Calculated properties

Within DFT (r2SCAN), monoclinic U$_{2}$Pu$_{3}$NbN$_{6}$ (C2/m) is found to have an enthalpy of formation of -1.56 eV atom⁻¹.
tetragonal Na$_{2}$CoH$_{5}$ (P4/mmm) was studied in hybrid DFT (HSE06), where its theoretical energy band gap equals 2.71 eV.
tetragonal MgSnP(100) surface (P4/nmm) (slab thickness = 4.4 Å) was studied in DFT (LDA) (remark: doubtful), where its vacuum work function equals 4.31 eV.
Within r2SCAN+U, ReO3-type UO$_{3}$ is found to have a magnetic moment of 0.00 μB/atom.
Within r2SCAN with HSE06 band edges, a $\mathrm{Zn_{Sn}}$ center in orthorhombic Zn$_{2}$SnO$_{4}$ (Cmmm) (defect formation energy minimized over growth conditions) is found to have a defect formation energy at mid-gap of 2.51 eV.
Within DFT-PBEsol, Be4CdS5 (I-4m2) is found to have a second-order elastic constant C$_{13}$ of 65.56 GPa, a second-order elastic constant C$_{33}$ of 148.0 GPa, a second-order elastic constant C$_{44}$ of 54.77 GPa, a Poisson's ratio from the Hill-averaged bulk and shear moduli of 0.271, a longitudinal sound speed in the polycrystalline material of 6.876 km s⁻¹ and a v$_{t}$ (polycrystal) of 3.856 km s⁻¹.
monoclinic ordered Cs$_{0.5}$Li$_{0.5}$FeBr$_{4}$ (C2/m) was studied in r2SCAN+U+rVV10, where its T$_{MFA}$ equals 20 K, its paramagnetic Curie temperature θ$_{p}$ equals -28 K, its magnon energy bandwidth equals 2.5 meV and its spin-wave velocity v$_{sw}$ (maximum) equals 2.0 km s⁻¹.
monoclinic Nb$_{3}$MoO$_{8}$(010) surface (Cm) (terminated by Nb$_{3}$MoO$_{8}$ over Nb$_{3}$MoO$_{8}$) was studied in DFT (r2SCAN), where its specific surface energy equals 0.77 J m⁻².
FeCo2PtNi4 (P4mm) was studied in PBEsol+DMFT, where its largest long-lived d-shell local moment in the paramagnetic state equals 2.471 μB and its maximum equal-time d-shell moment equals 2.725 μB.
Within HSE06+D3, C6H14N4O6 (P21/c) (+1.5% biaxial strain in the (100) plane) is found to have an atomic volume of 8.7 A^3/atom. Measurements on unstrained C6H14N4O6 (P21/c) find a volume of 9.32 Å³/atom (200 K, diffraction).
Within DFT (r2SCAN), cubic HfWFe$_{4}$ (F$\bar{4}$3m) is found to have a theoretical band gap including spin-orbit coupling of 0.00 eV.
Within r2SCAN+rVV10, AuTe₂F (Cm) is found to have a fluorine electric field gradient (V$_{zz}$) of 12.4 ×10²¹ V/m² and a η of the EFG at F of 0.08.
CsNaPtH6 (P312) was studied in DFT (r2SCAN), where its E_above_hull equals 61 meV per atom, its cohesive energy of the solid equals 2.78 eV atom⁻¹, its mass per unit volume equals 3.88 g cm⁻³ and its formation enthalpy with spin-orbit coupling equals -0.397 eV atom⁻¹.
Within PBE0, a $\mathrm{O_{i}}$ center in monoclinic HfO$_{2}$ (P2$_{1}$/c) is found to have a metastable acceptor level (0/1-) above E$_{v}$ of 3.26 eV and a metastable double acceptor level (1-/2-) above E$_{v}$ of 2.47 eV.
Within DFT (r2SCAN), the (111) surface of CdRh2O4 (Fd-3m) (ending in half a plane of Rh over Cd, from the bulk band edges) is found to have a surface ionization potential (IP) of 4.01 eV.
Within DFT (r2SCAN), orthorhombic Co$_{2}$Ga (Pnma) is found to have an enthalpy of formation of -0.06 eV atom⁻¹.
a P$\bar{3}$m1 ZrTe$_{2}$(0001)/Fm$\bar{3}$m LiBr(100) junction was studied in r2SCAN+rVV10 (remark: this method failed a lab check: work of separation), where its interfacial work of separation equals 0.209 J m⁻².
Within r2SCAN+rVV10 and r2SCAN, orthorhombic BaCaZnP$_{2}$ (Cmc2$_{1}$) is found to have a stiffness matrix element C$_{44}$ of 27.7 GPa, a stiffness matrix element C$_{55}$ of 39.2 GPa and a stiffness matrix element C$_{66}$ of 49.7 GPa.
Within r2SCAN+rVV10, triclinic I$_{3}$Br($\bar{1}$11) surface (P$\bar{1}$) is found to have a specific surface energy of 0.10 J m⁻².
Within r2SCAN+rVV10, hexagonal CrV$_{3}$S$_{8}$ (P$\bar{6}$m2) (remark: metallic, and in good metals electrons carry most of the heat) is found to have a B/G of 1.64, a longitudinal sound velocity v$_{L}$ of 4.91 km s⁻¹, a transverse sound velocity of 2.84 km s⁻¹, an average elastic wave velocity v$_{m}$ of 3.16 km s⁻¹, a θ$_{D}$ of 364 K and a κ$_{L}$,min of 0.88 W/(m·K).
Within r2SCAN+rVV10, tetragonal Ba$_{2}$LuS$_{3}$Br (P4/nmm) is found to have an enthalpy of formation of -2.44 eV atom⁻¹.
Within HISS, Ru2C (Pnnm) is found to have an atomic volume of 10.9 A^3/atom.
Within r2SCAN+U, rhombohedral MnGeF$_{6}$ (R$\bar{3}$) is found to have an E_above_hull of 0.0 meV per atom and a mass per unit volume of 3.94 g cm⁻³.
The (511) surface of Pd3CuGa (Cmmm) was studied in DFT (r2SCAN), where its vacuum work function equals 4.84 eV.
CuAl2-type Ta$_{2}$Ni ((100) biaxial strain, ε = +2%) was studied in mBEEF, where its atomic volume equals 15.3 A^3/atom. Experiment gives unstrained Ta2Ni (I4/mcm) a volume of 15.55 Å³/atom (diffraction).
Within r2SCAN with HSE06 band edges, Pt vacancy in PtS (P42/mmc) is found to have a number of unpaired spins in charge state 0 of 0.00, a number of unpaired spins in charge state -1 of 1 and a number of unpaired spins in charge state -2 of 0.00.
Within hybrid DFT (HSE06), the (001) surface of RuCuO4 (P21/c) (10.3 Å film) (remark: doubtful: it includes the strain energy of another functional's geometry) is found to have a specific surface energy of 0.63 J m⁻².
Within r2SCAN+rVV10, triclinic C$_{13}$H$_{11}$Cl$_{2}$NO$_{2}$S (P$\bar{1}$) is found to have a valence-band hole effective mass at an angle of 10° to a of 5.5 m_e and a m$_{h}$* at 18° from [01$\bar{1}$] of 14 m_e.
rhombohedral Tl$_{4}$Tb$_{3}$TmS$_{8}$ (R$\bar{3}$m) was studied in r2SCAN+rVV10, where its enthalpy of formation equals -1.74 eV atom⁻¹.
Within DFT (r2SCAN), orthorhombic Sc$_{6}$Fe$_{2}$Sn (Immm) is found to have a total DOS at the Fermi energy calculated with SOC of 0.73 per eV per atom.
A $\mathrm{V_{Pb}}^{0}$ center in hexagonal Th$_{5}$Pb$_{4}$ (P6$_{3}$/mcm) (2b position, fractional coordinates (0, 0, 0), lead-rich conditions) was studied in DFT (r2SCAN), where its formation energy of the unrelaxed defect equals 1.60 eV.
monoclinic P$_{2}$Te$_{4}$O$_{13}$ (P2$_{1}$/c) was studied in r2SCAN+rVV10, where its stiffness matrix element C$_{44}$ equals 46.6 GPa, its stiffness matrix element C$_{55}$ equals 17.5 GPa, its stiffness matrix element C$_{66}$ equals 30.5 GPa, its stiffness matrix element C$_{15}$ equals -1.4 GPa, its stiffness matrix element C$_{25}$ equals -4.1 GPa and its stiffness matrix element C$_{35}$ equals -2.0 GPa.